monoclinic Ti2O3F2 (C2/c), temperature: 300, carriers: holes, doping: 19 by AMSET in r2SCAN => mobility of holes at 300 K by AMSET 15 cm²/(V s), Seebeck coefficient with 10¹⁹ holes per cm³ at 300 K by AMSET 376 μV/K, peak power factor with holes at 300 K by AMSET 9.8 μW/(cm K²)
cubic yttrium platinum antimonide (F-43m), temperature: 300, bands: hse06, carriers: holes, doping: 19 by AMSET without the carriers' screening of phonons (r2SCAN's bands fitted to HSE06's, with spin-orbit coupling) => mobility of holes at 300 K by AMSET 1617 cm²/(V s), mobility of holes at 300 K by AMSET along the second-best axis 1617 cm²/(V s), share of polar phonons in the pure crystal's scattering of holes at 300 K 85 %, rate at which polar phonons scatter holes in the pure crystal at 300 K 4.4 per ps, mobility with 10¹⁹ holes per cm³ at 300 K by AMSET 610 cm²/(V s), conductivity with 10¹⁹ holes per cm³ at 300 K by AMSET 978 S/cm; vs experiment: hole mobility = 300 cm²/(V s) (350 K, Hall mobility, Hall effect)
Ag16InAl7B8O32 (I-4), temperature: 300, carriers: holes, doping: 19 by AMSET in r2SCAN => mobility of holes at 300 K by AMSET 1 cm²/(V s), Seebeck coefficient with 10¹⁹ holes per cm³ at 300 K by AMSET 445 μV/K, peak power factor with holes at 300 K by AMSET 0.9 μW/(cm K²)
Ba2AgAsTe (P63/mmc), temperature: 300, bands: hse06, carriers: holes, doping: 19 by AMSET without the carriers' screening of phonons (r2SCAN's bands fitted to HSE06's, with spin-orbit coupling) => mobility of holes at 300 K by AMSET 100 cm²/(V s), mobility of holes at 300 K by AMSET along the second-best axis 139 cm²/(V s), share of polar phonons in the pure crystal's scattering of holes at 300 K 97 %, rate at which polar phonons scatter holes in the pure crystal at 300 K 68.9 per ps, mobility with 10¹⁹ holes per cm³ at 300 K by AMSET 57 cm²/(V s), conductivity with 10¹⁹ holes per cm³ at 300 K by AMSET 91 S/cm